Reported measurements

compound	unit cell volume (measured) [Å³]
YbSe (Fm-3m, Z = 4, diffraction)	208.7